Calculated properties

| formula | symmetry | case | functional | remark | result | measured |
|---|---|---|---|---|---|---|
| LiBF$_{4}$ | Pna2$_{1}$ | - | a learned potential, harmonic, on a structure that the potential relaxed and DFT didn't | - | lowest Γ-point optical phonon frequency from a machine-learned potential (negative if imaginary) 67 cm-1; ML-potential frequency of the top Gamma-point phonon excluding the LO shift 1179 cm-1; lowest phonon frequency at cell-doubling wavevectors from a machine-learning potential (negative if imaginary) 45 cm-1; wavenumber of the largest imaginary mode from a machine-learned force field (written as negative, 0 if absent) 0 cm-1; maximum phonon frequency (machine-learning potential) 1210 cm-1; average phonon frequency from a machine-learning interatomic potential 457 cm-1 | - |
| K$_{4}$HfTe$_{3}$Cl$_{2}$ | Cmcm | - | r²SCAN+rVV10 | - | atomic volume 33 Å³/atom | - |
| β-Ga$_{2}$Se$_{3}$ | Cc | - | r²SCAN+rVV10 | - | ρ$_{calc}$ 5.07 g/cm3; formation energy with respect to competing phases -24 meV per atom; cohesion energy 3.51 eV per atom | Ga2Se3 (phase not stated): cohesive energy 3.37 eV per atom (heats of formation) |
| rock-salt CaO | Fm-3m | - | GGA-PBEsol | - | atomic volume 14 Å³/atom | volume 13.91 Å³/atom (diffraction) |
| BeThB$_{2}$O$_{6}$ | Pca2$_{1}$ | - | r²SCAN | - | r2SCAN electronic dielectric constant 3.96 | - |
| Cs$_{2}$RbLuF$_{6}$ | Fm$\bar{3}$m | - | HSE06, on the structure from r²SCAN | - | optical dielectric constant ε$_{∞}$ calculated with HSE06 2.08 | - |
| BaCuP | P$\bar{6}$m2 | - | r²SCAN+rVV10 | - | theoretical min. direct gap 0.85 eV | - |
| Ba$_{4}$PrBiSe$_{4}$ | I4/mmm | - | GGA-PBE | - | ρ$_{calc}$ 5.53 g/cm3; formation energy with respect to competing phases 35 meV per atom; electronic density of states at the Fermi level N(E$_{F}$) 0.016 per eV per atom | - |
| rock-salt NbC | - | (001) biaxial strain, ε = +1.6% | GGA-PBEsol | - | ρ$_{calc}$ 7.710 g/cm3; mean nearest-neighbor separation 2.211 Å; shortest Nb–neighbor distance in the first coordination shell 2.211 Å; d$_{max}$ from Nb to its first coordination shell 2.261 Å; out-of-plane strain normal to (001) -0.635 % | unstrained NbC (Fm-3m): density 7780 kg/m³ (298 K) |
| CuAlSeS | Pmm2 | temperature: 300, carriers: holes, doping: 19 | AMSET in r²SCAN with spin-orbit coupling | - | AMSET hole drift mobility at T = 300 K 60 cm² V⁻¹ s⁻¹; S (AMSET, p = 10¹⁹ cm⁻³, T = 300 K) 333 μV/K; p-type PF_max (AMSET, 300 K) 12.8 μW/(cm K²) | - |
| c-BN | - | +1.2% [001] uniaxial strain | non-SCC DFTB (tight binding) | - | strain-induced change in total energy 1.754 meV per atom; uniaxial stress (+ tensile, − compressive) 7.350 GPa | - |
| ScGa$_{2}$AlO$_{6}$ | R3 | - | GGA-PBE | - | lowest optical phonon frequency at Γ (imaginary shown as negative) 161.1 cm-1; average electronic part of the relative permittivity 4.310; polarization-averaged long-wavelength refractive index 2.076; Δn (n$_{e}$ − n$_{o}$) -0.036 | - |
| CuAl2-type CuIn2 | I4/mcm | - | r²SCAN with the coupling to phonons | - | γ (r2SCAN) 3.66 mJ/(mol K²) | - |
| K2AgBiCl6 | R3 | - | r²SCAN+rVV10 | - | total magnetic moment per atom 0.0 μB per atom | - |
| BaPd$_{2}$Zn$_{2}$ | I4/mmm | - | r²SCAN | - | total magnetic moment per atom 0.0 μB per atom | - |
| CsAu$_{3}$Se$_{2}$ | P$\bar{3}$m1 | - | r²SCAN+rVV10 | - | total magnetic moment per atom 0.0 μB per atom | - |
| Cd(OH)$_{2}$ | Pmn2$_{1}$ | - | r²SCAN | - | theoretical band gap E$_{g}$ 2.3 eV | Cd(OH)2 (P-3m1): band gap 4.45 eV (nanostructure, 40 nm, optical absorption) |
| cristobalite-type BAsO$_{4}$ | - | under an applied pressure of 9 GPa | GGA-PBE | - | m$_{e}$* 0.64 m_0 | - |
| Ba$_{2}$ZrTiO$_{6}$ | P4/mmm | - | rev-vdW-DF2 | - | atomic volume 14 Å³/atom | - |
| MgCu2-type ScAl$_{2}$ | - | - | r²SCAN | - | electron-phonon resistivity at 300 K 17 micro-ohm cm | - |
| alpha-GeTe | - | (0001) biaxial strain, ε = -3% | GGA-PBEsol | - | lowest optical phonon frequency at Γ (imaginary shown as negative) 106.8 cm-1 | - |
| NbTaMo$_{2}$ | Fm$\bar{3}$m | - | GGA-PBE | - | average DOS within approximately ±0.2 eV of the Fermi level 0.609 states/eV per atom; mean Fermi speed 7.776 10⁵ m/s | - |
| LiAlTe2 | Pna21 | - | r²SCAN | - | ρ$_{calc}$ 3.96 g/cm3; formation energy with respect to competing phases -54 meV per atom; cohesion energy 3.28 eV per atom | - |
| matlockite-type BaClF | P4/nmm | - | r²SCAN+rVV10 | - | ρ$_{calc}$ 4.63 g/cm3; formation energy with respect to competing phases -59 meV per atom; cohesion energy 5.18 eV per atom | density 4.51 g/cm³ (tetragonal, 291 K) |
| half-Heusler LiAlSi | - | (110) biaxial strain, ε = -1% | PBEsol+D3(BJ) | - | lowest optical phonon frequency at Γ (imaginary shown as negative) 365.6 cm-1 | - |
| ScZr$_{2}$O$_{5}$Br | Pmmn | - | r²SCAN+D4 | without LO-TO splitting | highest optical phonon frequency at Γ 653 cm-1 | - |
| Sc3NiCuSi | C2 | - | r²SCAN | - | ρ$_{calc}$ 4.51 g/cm3; formation energy with respect to competing phases 67 meV per atom; cohesion energy 4.73 eV per atom; electronic density of states at the Fermi level N(E$_{F}$) 0.75 per eV per atom | - |
| NbN | P6$_{3}$mc | - | LDA (VWN) | - | average DOS within approximately ±0.2 eV of the Fermi level 0.301 states/eV per atom; mean Fermi speed 3.190 10⁵ m/s | - |
| PaPtGe | P6$_{3}$mc | - | r²SCAN | - | total magnetic moment per atom 0.0 μB per atom | - |
| La2MgSi2 | P4/mbm | - | GGA-PBEsol | - | ρ$_{calc}$ 4.86 g/cm3; electronic density of states at the Fermi level N(E$_{F}$) 0.45 per eV per atom | - |
| NaLiNb2O6 | R3 | N substituting for O (4-fold site), 1 in 24 | r²SCAN+D3(BJ) | - | net spin magnetic moment per cell 1 μ_B; largest atomic spin magnetic moment 0.615 μ_B | - |
| Pb$_{3}$Mn$_{5}$V$_{2}$O$_{16}$ | P$\bar{3}$m1 | - | r²SCAN+U | - | ρ$_{calc}$ 6.43 g/cm3; formation energy with respect to competing phases -8 meV per atom | - |